Simulation summary

Formula & Space group & Case & expt. & Functional & Remark & Cell volume per atom [A^3/atom] \\
\hline
Rb$_{6}$BrCl$_{2}$F$_{3}$ & C2/m, No. 12 & - & - & r2SCAN+rVV10 & - & 28.3 \\
FrPmSe$_{2}$ & R$\bar{3}$m, No. 166 & - & - & r2SCAN+rVV10 & - & 34.5 \\
BeTi$_{11}$O$_{20}$ & P$\bar{1}$, No. 2 & - & - & r2SCAN+U & - & 11.0 \\
Rb$_{3}$LaF$_{7}$ & Cm, No. 8 & - & - & r²SCAN & - & 21.5 \\
Y2Sc3Ni3 & C2/m & - & - & r²SCAN & - & 20.3 \\
Ti3NbSb & P-1 & - & - & r²SCAN & - & 18.0 \\
HfPbGe$_{2}$O$_{8}$ & C2/m, No. 12 & - & - & PBEsol & - & 11.3 \\
Cd5S2Te3 & R3m & - & - & r²SCAN & - & 31.1 \\
vysotskite (PdS) & P4$_{2}$/m, No. 84 & - & volume 17.08 Å³/atom (diffraction) & r2SCAN+rVV10 & - & 17.2 \\
Cs$_{2}$CoPd$_{2}$S$_{4}$ & Fmmm, No. 69 & - & - & r2SCAN+rVV10 & - & 25.4 \\
Mn$_{5}$Ga$_{2}$Ge & I$\bar{4}$m2, No. 119 & -1% biaxial strain in the (001) plane & - & MACE-MPA-0 (machine-learned potential) & not the ground state & 13.0 \\
ordered BaHf$_{0.5}$Zr$_{0.25}$Ti$_{0.25}$S$_{3}$ & I4mm, No. 107 & - & - & TM & - & 24.0 \\